Simulation summary

- Al₃Tm₂Si₂ in C2/m: r2SCAN CIE L* 81, a* 0.00, CIELAB yellow-blue coordinate b* 0.00, CIELAB chroma C* 0.00
- Y2Mn2Te5 in P63/mmc: r2SCAN+rVV10 maximum local magnetic moment 4.24 Bohr magnetons, μ_0M_s 0.00 T, FM stabilisation energy against the most favourable competing order -272 meV per magnetic atom
- P-3m1 Sb2Te(0001) on I-42d CaGeN2(110): r2SCAN+rVV10 with HSE06 band edges (remark: this method failed a lab check: a barrier's change between two metals on one substrate) Schottky barrier height for electrons 2.17 eV, Schottky barrier height for holes 1.84 eV
- Sn₄AgNi₃Y₂ in P-4m2: r2SCAN CIE L* 73, a* -2, CIELAB yellow-blue coordinate b* 1, CIELAB chroma C* 2
- In₂RhLa₅ in Pbam: r2SCAN+rVV10 ΔEf -0.57 eV/atom
- Ti4GeC2S in P-6m2: r2SCAN imaginary part of the dielectric constant due to interband transitions at 0.5 eV 41, imaginary part of the dielectric constant due to interband transitions at 0.75 eV 39, imaginary part of the dielectric constant due to interband transitions at 1 eV 33, imaginary part of the dielectric constant due to interband transitions at 1.25 eV 30, imaginary part of the dielectric constant due to interband transitions at 1.5 eV 27, imaginary part of the dielectric constant due to interband transitions at 2 eV 18
- Rb₆AsP in P-6m2: r2SCAN+rVV10 average Bader volume of Rb 34.1 Å³, average Bader volume of As 61.3 Å³, average Bader volume of P 58.6 Å³
- Ir₂Zr₂Ca in I4/mmm, biaxially strained by +1.5% in the (001) plane: r2SCAN (001) out-of-plane strain -1.607 %
- La₂Se₃ (dilanthanum triselenide) in P2₁/m, T/K = 600: r2SCAN+rVV10 median MFP of heat-carrying phonons 8.1 nm, median phonon group velocity (heat-carrying modes) 1.9 km/s, median heat-carrier lifetime 4.6 ps
- InHfCo₂ in P4/mmm: r2SCAN average Bader volume of Co 15.6 Å³, average Bader volume of Hf 13.4 Å³, average Bader volume of In 18.1 Å³
- Ir₂CoTi₃ in Cmmm: r2SCAN average Bader volume of Ti 9.2 Å³, average Bader volume of Co 15.3 Å³, average Bader volume of Ir 21.7 Å³
- PdCrTe4 in C2/m: r2SCAN+rVV10 relative change in magnetic moment per unit volumetric strain, (dM/M)/(dV/V) 0.50, bulk modulus 40.2 GPa
- PaTiO4 in P2/c: r2SCAN energy above the hull (EAH) 0.0 meV/atom, cohesive energy per atom 7.34 eV/atom, mass per unit volume 7.93 g/cm³, spin-orbit-corrected formation energy per atom -3.618 eV/atom
- InCdAsTe in Pmc2₁: r2SCAN+rVV10 V/N 31.1 Å^3/atom
- AgZn3(CO3)4 in C2, at 300 K: r2SCAN lattice thermal conductivity (κl) along [100] 2.4 W/(m K), lattice thermal conductivity along [010] 2.0 W/(m K), phonon thermal conductivity parallel to c 2.7 W/(m K)
- Zn₃CdSe₄ in P-43m: PBEsol-1/2 DFT-1/2 band gap Eg (PBEsol functional) 2.32 eV; vs experiment: Zn3CdSe4 (alloy, F-43m): band gap = 2.46 eV (film, 15 K, photoluminescence)